{"compound": "MnFe7", "space_group": "Im-3m", "method": "r²SCAN", "formation energy [eV/atom]": 0.1}
{"compound": "Sr3Cu2Sc2O5S2", "space_group": "I4/mmm", "method": "RPBE", "volume [Å³/atom]": 16, "experiment": "volume = 15.42 Å³/atom (diffraction)"}
{"compound": "a-(Hf0.5Ti0.22Zr0.18Si0.1)O2", "method": "r²SCAN", "remark": "a learned potential made the glass", "static dielectric constant": 20.192}
{"compound": "ordered Sr0.5Ca1.5Pb", "space_group": "Pmc21", "method": "r²SCAN", "energy above hull [meV/atom]": 5, "cohesive energy [eV/atom]": 3.01, "density [g/cm³]": 5.03, "formation energy with spin-orbit coupling [eV/atom]": -0.750}
{"compound": "Rb6TeO6", "space_group": "R-3", "method": "r²SCAN", "volume [Å³/atom]": 21}
{"compound": "ordered AgGaTe0.5Se1.5", "space_group": "C2", "system": "holes", "method": "r²SCAN with spin–orbit coupling", "remark": "The undoped crystal's own electrons and holes change the coefficient by 10 μV/K or more up to 10¹⁸ per cm³ at 900 K, and the second set's often at heavier doping and lower temperature too. Those values hang on the gap, and on giving electrons and holes the same relaxation time. r2SCAN usually makes a gap too narrow. HSE06 gives these bands a gap of 1.29 eV", "Seebeck coefficient at 300 K (doping 1e+18 per cm³) [μV/K]": 411, "Seebeck coefficient at 300 K (doping 1e+19 per cm³) [μV/K]": 230, "Seebeck coefficient at 300 K (doping 1e+20 per cm³) [μV/K]": 113, "Seebeck coefficient at 300 K (doping 1e+21 per cm³) [μV/K]": 56}
{"compound": "YAg3F7", "space_group": "Cm", "method": "r²SCAN", "mean Bader charge (Ag) [e]": 0.98, "mean Bader charge (Y) [e]": 2.39, "mean Bader charge (F) [e]": -0.76}
{"compound": "Hf2TiAlC", "space_group": "P4/mmm", "method": "r²SCAN", "permittivity at 633 nm (ε1)": 14, "permittivity at 633 nm (ε2)": 15}
{"compound": "IrAsS", "space_group": "Pmn21", "method": "r²SCAN", "elastic constant (C44) [GPa]": 126, "elastic constant (C55) [GPa]": 75.3, "elastic constant (C66) [GPa]": 132}
{"compound": "CuAu-I ordered In0.5Ga0.5As", "space_group": "P-4m2", "system": "As monovacancy paired with Te at the As position (V_As–Te_As), an ordered alloy", "method": "r²SCAN", "binding energy (positive if they attract) (Te_As(+1) + v_As(+1) → Te_As–v_As(+2)) [eV]": 0.00}
{"compound": "Sr2Cu(AsO4)2", "space_group": "C2/m", "method": "HSE", "sizes of the largest moments within atomic spheres (Cu) [μB]": 0.75}
{"compound": "ArHgXe34", "space_group": "P-6m2", "system": "(30-34) facet", "method": "r²SCAN+rVV10", "surface energy [J/m2]": 0.1}